Crystal; Space group; System; Method; Remark; Result; measured
Sc₂MgO; R-3m, No. 166; -; r²SCAN with the coupling to phonons; -; Sommerfeld coefficient γ (r2SCAN, SOC-corrected where applicable) 9.11 mJ/(mol K²); -
RbSb; P2₁/c, No. 14; -; HSE06; -; calculated energy band gap 1.20 eV; RbSb (P212121): band gap = 0.88 eV
NbPt₅Al; P4/mmm, No. 123; -; r2SCAN; -; "400–700 nm absorption cross section per volume of a sphere in water in the small-particle limit 6.8 μm²/μm³; 700–1350 nm absorption cross section per volume of a sphere in water in the small-particle limit 2.2 μm²/μm³"; -
Ni₄TaNb₄Sb₃O₂₄; Cmm2, No. 35; -; r²SCAN+U; -; "density 6.28 g/cm^3; signed distance to the hull of all other phases (positive above) 13 meV per atom"; -
γ-Ni₂SiO₄; -; -; PBE0; -; spin moment of nickel 1.72 μ_B; Ni2SiO4 (Pnma): ordered moment = 2.08 μB (for Ni, the larger of two sites' moments, at 2 K, by neutron diffraction, on a powder)
KSrVO4; P212121; -; r2SCAN; -; "elastic constant C11 112 GPa; elastic constant C12 32.2 GPa; elastic constant C13 42.1 GPa; elastic constant C22 117 GPa; elastic constant C23 38.1 GPa; elastic constant C33 119 GPa"; -
Ag₀.₀₆₂Mg₀.₉₃₈Te; P6₃mc, No. 186; random mixed crystal; r²SCAN+rVV10; -; "average Mg–Te nearest-neighbor distance 2.79 Å; average Ag–Te nearest-neighbor distance 2.77 Å"; -
ZnCd₄S₂Te₃; Cm, No. 8; -; PET-OMat-S (machine-learned potential); -; Debye temperature from elastic constants 189.0 K; -
CrHfN₂; I4₁/amd, No. 141; -; r2SCAN; -; "electron occupation of the 3d subshell per chromium atom 4.5; occupied Cr 3d band center relative to the Fermi level -3.14 eV; electron occupation of the 5d subshell per hafnium atom 2.2; occupied Hf 5d band center relative to the Fermi level -5.34 eV; electron occupation of the 2p subshell per nitrogen atom 4.2; occupied N 2p band center relative to the Fermi level -5.48 eV"; -
Ni₂ScSbO₆ (11-20) surface; R3, No. 146; terminated by O over 2 O, from the bulk band edges; r²SCAN+U; -; surface ionization energy 7.55 eV; -
LaCd(100) [Pm-3m] on top of CaO(100) [Fm-3m]; -; -; r²SCAN+rVV10; this method failed a lab check: work of separation; ideal work of separation (W_sep) 0.733 J/m²; -
Rb₂FePu₃O₁₂; C2/m, No. 12; -; r²SCAN+U; -; "hull distance 101 meV per atom; density 6.17 g/cm^3"; -
Sc₂TiSe₄; C2/m, No. 12; -; HSE06; -; calculated min. direct gap 1.46 eV; -
Y₂BiAs; P6₃/mmc, No. 194; -; r²SCAN+rVV10; -; "shortest Y–As bond length 2.93 Å; shortest Y–Bi bond length 3.15 Å"; -
La₂NiPdN; P4/mmm, No. 123; -; r2SCAN; -; "reflectance at 450 nm 45 %; reflectance at 550 nm 51 %; reflectance at 633 nm 52 %; reflectance at 650 nm 51 %"; -
SrPbSSe; P4/mmm; -; HSE06; -; formation energy -1.42 eV atom⁻¹; -
Sr₂NBr(0001) [R-3m] on top of CdTe(110) [F-43m]; -; -; r²SCAN+rVV10; -; "ideal work of separation (W_sep) 0.32 J/m²; shortest film–substrate distance 2.81 Å; interface dipole potential step ΔV 0.27 eV"; -
Ba₃Te₂O₉; R-3c, No. 167; -; DD-r²SCANH with spin-orbit coupling; -; calculated energy band gap 5.94 eV; -
Cu2Mg2(PO4)2(OH)2·5H2O; C2/c; -; r²SCAN+rVV10 shifted to the HSE06 gap; -; "refractive index at 589 nm nearly normal to the bc plane 1.58; real part of the refractive index for E ∥ b at 589 nm 1.62; refractive index at 10° from [001] at a wavelength of 589 nm 1.62"; refractive index = 1.62 (nissonite, at 589 nm, middle principal value)
hcp Ru; P6₃/mmc, No. 194; +1.5% strain applied along the [11-20] axis; GFN1-xTB (tight binding); -; lowest zone-center optical phonon frequency (negative if imaginary) 153.8 cm⁻¹; -
YVB4; P6/mmm; -; r2SCAN; -; resistivity–mean free path product along the worst axis 33.8 ×10⁻¹⁶ Ω m²; -
ZnVO₃; Pnma, No. 62; -; r²SCAN+U; -; "principal EFG component Vzz at the Zn site -4.52 ×10²¹ V/m²; (Vxx − Vyy)/Vzz at the Zn site 0.23; size of the Zn NMR quadrupolar coupling CQ 13.3 MHz; highest zero-field quadrupole resonance frequency of the Zn nuclei 3.96 MHz; principal EFG component Vzz at the V site -1.55 ×10²¹ V/m²; (Vxx − Vyy)/Vzz at the V site 0.59"; -
Ag2CdSiSe2S2; C2; F on Se's site; r²SCAN with HSE06 band edges; -; PL band width W(300 K) for hole capture by the -1 state 0.30 eV; -
Lu₃Al₂; P4₂/mnm, No. 136; -; r2SCAN; -; magnetic moment 0.00 μ_B/atom; -
CuCdAlS₃; Cm, No. 8; -; r2SCAN; signs depend on the cell's orientation; "ionic contribution to the electro-optic coefficient r11 -1.00 pm/V; ionic contribution to the electro-optic coefficient r33 0.41 pm/V; ionic contribution to the electro-optic coefficient r23 -0.42 pm/V; ionic contribution to the electro-optic coefficient r42 -0.90 pm/V; ionic contribution to the electro-optic coefficient r31 0.99 pm/V; ionic contribution to the electro-optic coefficient r13 0.36 pm/V"; -
AgPdF₆; P-1, No. 2; -; r2SCAN; -; "effective hole mass at 22 degrees from the direction perpendicular to the a–c plane 7.1 m₀; mh* (25° from a*) 9.1 m₀; effective hole mass along a direction tilted 28° from the c axis 15 m₀"; -
Y₂Ag₂Te₃Se; Cm, No. 8; -; r²SCAN+rVV10 and r²SCAN; -; "electron Fröhlich coupling constant 1.16; Eb (electron polaron) 26 meV; electron polaron effective mass 0.97 m₀; Fröhlich coupling constant α for holes 0.773; hole polaron stabilization energy 17 meV; hole effective mass including the polaron correction 0.44 m₀"; -
2D heterostructure SnO/HgI₂; -; -; HSE06 with r²SCAN's spin-orbit shift; -; "calculated Eg(HgI₂) 2.56 eV; calculated Eg(SnO) 3.96 eV"; -
Ge3SeS2; P21/m; S on Ge's site, site 2e at 0.34 0.25 0.83; HSE06; further charges may be stable; "transition level ε(0/2-) measured from the VBM 0.23 eV; transition level ε(0/2-) measured down from the CBM 0.67 eV"; -
CuSb2; Pnnm; -; r2SCAN; -; "plasma frequency 6.18 eV; Fermi velocity vF (rms) 8.80 ×10⁵ m/s; ρ0λ product 11.8 ×10⁻¹⁶ Ω m²; plasma frequency along the direction where it is lowest 5.66 eV; max. plasma freq. 6.72 eV; best-axis ρλ 9.98 ×10⁻¹⁶ Ω m²"; -
Nb₄N₅; I4/m, No. 87; +1.6% biaxial strain parallel to (001); HSEsol; -; calculated energy band gap 0.00 eV; -
C₆H₁₈BGaO; P2₁/c, No. 14; at a pressure of 1 GPa; rVV10; -; atomic volume 7.8 Å³ per atom; C6H18BGaO (P21/c) at ambient pressure: volume = 9.26 Å³/atom (190 K, diffraction)